Within r²SCAN, In5Ga2P5As2 (R3m) (at 1 GPa) is found to have an atomic volume of 25 Å³ per atom.
Within HSE, orthorhombic ordered Zr1.5Ti0.5NbGe2 (No. 38) is found to have an atomic volume of 18 Å³ per atom.
Within mBEEF, cubic NbV2 (No. 227) is found to have an atomic volume of 15 Å³ per atom.
Within r²SCAN, monoclinic GaBAsSb (No. 9) is found to have an atomic volume of 20 Å³ per atom.
orthorhombic ordered Rb2Se0.5S2.5 (No. 26) was studied in r2SCAN+rVV10, where its atomic volume equals 30 Å³ per atom.
Within r²SCAN, monoclinic K2La4Cu4S9 (No. 12) is found to have an atomic volume of 24 Å³ per atom.
orthorhombic Ti5Co6Ga (No. 71) was studied in r²SCAN, where its atomic volume equals 13 Å³ per atom.
orthorhombic Ta3Ru4 (No. 62) was studied in r²SCAN, where its atomic volume equals 16 Å³ per atom.
Within N12, Al3PBiSb (P3m1) is found to have an atomic volume of 26 Å³ per atom.
braunite (Mn7SiO12) was studied in r²SCAN, where its atomic volume equals 10 Å³ per atom. Experiment gives it a volume of 10.38 Å³/atom (diffraction).
Within r²SCAN, monoclinic Nb3In6Si (No. 12) is found to have an atomic volume of 23 Å³ per atom.
rhombohedral Al3Se3S (No. 166) was studied in SevenNet-0 (machine-learned potential), where its atomic volume equals 21 Å³ per atom.
Within r2SCAN+rVV10, monoclinic Zr2SiSe6 (No. 14) is found to have an atomic volume of 26 Å³ per atom.
Within r²SCAN, monoclinic Sr2InSbO6 (No. 12) is found to have an atomic volume of 13 Å³ per atom.
Within r2SCAN+rVV10, orthorhombic ZrTe5 (No. 63) is found to have an atomic volume of 34 Å³ per atom.
tetragonal Cr8Sn (No. 139) was studied in r²SCAN, where its atomic volume equals 12 Å³ per atom.
wolframite-type GaTaO4 (No. 13) (+3% biaxial strain in the (001) plane) was studied in MACE-MPA-0+D3(BJ) (machine-learned potential), where its atomic volume equals 11 Å³ per atom.
cubic NaHgBi (No. 216) was studied in r2SCAN+rVV10, where its atomic volume equals 29 Å³ per atom.
Within GGA-PBEsol, tetragonal Li8In (No. 139) is found to have an atomic volume of 19 Å³ per atom.
Within vdW-DF2, Gd(NO3)(OH)2 (P21) is found to have an atomic volume of 11 Å³ per atom. Measurements on Gd(NO3)(OH)2 (P21) find a volume of 10.11 Å³/atom (296 K, diffraction).
Within r²SCAN, CsScW2O8 (P-3m1) is found to have an atomic volume of 20 Å³ per atom.
orthorhombic Y6Ni2Sn (No. 71) was studied in r²SCAN, where its atomic volume equals 26 Å³ per atom.
Within HSE, orthorhombic PdLi4 (No. 71) is found to have an atomic volume of 16 Å³ per atom.
Within r²SCAN, scheelite-type ScVO4 (I41/a) (+1.5% biaxial strain in the (001) plane) is found to have an atomic volume of 11 Å³ per atom. In the lab, unstrained ScVO4 (I41/amd) shows a volume of 11.72 Å³/atom (diffraction).
La2Ge2Te (R-3m) was studied in PET-OMat-S (machine-learned potential), where its atomic volume equals 28 Å³ per atom.
wurtzite SiGe (P63mc) (at 3 GPa) was studied in SevenNet-0 (machine-learned potential), where its atomic volume equals 21 Å³ per atom.
Within PET-OMat-S (machine-learned potential), orthorhombic Ta7V (No. 47) (-1.6% biaxial strain in the (100) plane) is found to have an atomic volume of 18 Å³ per atom.
Within r²SCAN, CaPd2NiGa4 (R-3m) is found to have an atomic volume of 17 Å³ per atom.
Within r2SCAN+rVV10, monoclinic Rb4Ge(P2S6)2 (No. 15) is found to have an atomic volume of 27 Å³ per atom. Measurements on it find a volume of 27.35 Å³/atom (293 K, diffraction).
rhombohedral Cs2Rb2KCuAs2 (No. 166) was studied in GGA-PBEsol, where its atomic volume equals 35 Å³ per atom.
C14H12F2N4S2 (P-1) was studied in r2SCAN+rVV10, where its atomic volume equals 10 Å³ per atom.
Within r²SCAN, orthorhombic BaFe2N2 (No. 59) is found to have an atomic volume of 16 Å³ per atom.